{"compound": "C11H9BrN2O2", "space_group": "P-1", "method": "r2SCAN+rVV10", "energy separation between the two highest valence bands [eV]": 0.02}
{"compound": "Se1 Ta1 Ti1", "space_group": "#129", "system": "gap: HSE06, wavelength: 365, period: 100, width: 30, height: 150", "method": "PBEsol, with independent particles", "refractive index n of the film at 365 nm": 2.85, "imaginary part of the film's refractive index at 365 nm": 2.52}
{"compound": "Al1 B1 Ga1 Sb3", "space_group": "#44", "method": "HSE06", "calculated E_g [eV]": 0.62}
{"compound": "Al1 Cr1 F1 O4", "space_group": "#52", "method": "r2SCAN+rVV10", "volume per atom [Å³ per atom]": 15.0}
{"compound": "Br5 Hg1 Sn1 Tl1", "space_group": "#15", "method": "r2SCAN+rVV10", "average Bader volume of Tl [Å^3]": 33.9, "average Bader volume of Hg [Å^3]": 26.5, "average Bader volume of Sn [Å^3]": 23.8, "average Bader volume of Br [Å^3]": 39.1}
{"compound": "full-Heusler Co2MnSi", "method": "LDA", "volume per atom [Å³ per atom]": 10.5, "observed": "volume 11.09 Å³/atom (diffraction)"}
{"compound": "EuSnSbO6", "space_group": "P312", "method": "r2SCAN", "average on-site force constant of Eu [N/m]": 165, "average on-site force constant of Sn [N/m]": 437, "average on-site force constant of Sb [N/m]": 579, "average on-site force constant of O [N/m]": 212}
{"compound": "pyrite CuS2", "method": "r2SCAN+rVV10", "EFG V_zz (Cu) [×10²¹ V/m²]": 0.35, "(V_xx − V_yy)/V_zz at the Cu site": 0.00, "absolute value of the nuclear quadrupole coupling constant of copper [MHz]": 1.89, "max. NQR freq. (Cu) [MHz]": 0.943, "EFG V_zz (S) [×10²¹ V/m²]": 17.7, "(V_xx − V_yy)/V_zz at the S site": 0.00}
{"compound": "Al3 Np1", "space_group": "#221", "method": "r2SCAN", "closest Np–Al contact distance [Å]": 3.02}
{"compound": "K2NiF4-type Ca2SiO4", "space_group": "I4/mmm", "system": "+1% biaxial strain in the (100) plane", "method": "rigid-ion Morse (force field)", "volume per atom [Å³ per atom]": 11.1, "observed": "unstrained Ca2SiO4 (P21/c): volume 12.36 Å³/atom (diffraction)"}
{"compound": "orthorhombic TiSi(001) deposited on tetragonal BaMoO4(101)", "method": "r2SCAN+rVV10 with HSE06 band edges", "remark": "this method failed a lab check: a barrier's change between two metals on one substrate", "electron barrier height [eV]": 0.560, "hole barrier height [eV]": 4.97}
{"compound": "Be1 P2", "space_group": "#92", "system": "600 K", "method": "r2SCAN", "κ_L,a [W/(m K)]": 28, "κ_ph ∥ b [W/(m K)]": 28, "lattice thermal conductivity κ_l in the c direction [W/(m K)]": 19}
{"compound": "Ba1 Bi4 Mg5", "space_group": "#164", "system": "self-trapped hole (STH)", "method": "r2SCAN+rVV10", "remark": "no self-trapped carrier was found", "self-trapping energy E_ST [eV]": 0.00}
{"compound": "Zr7Ni3", "space_group": "P63mc", "method": "r2SCAN", "Fermi-level density of states [per eV per atom]": 1.06}
{"compound": "B4 Be2 Ta3", "space_group": "#12", "method": "r2SCAN", "5d orbital population per Ta atom (occupied states)": 3.9, "occupied Ta 5d band centre relative to E_F [eV]": -4.22, "2p orbital population per B atom (occupied states)": 2.5, "occupied B 2p band centre relative to E_F [eV]": -5.47}
{"compound": "cubic Pt(100) deposited on tetragonal SrWO4(001)", "method": "r2SCAN+rVV10 with HSE06 band edges", "remark": "this method failed a lab check: a barrier's change between two metals on one substrate", "electron barrier height [eV]": 2.00, "hole barrier height [eV]": 3.95}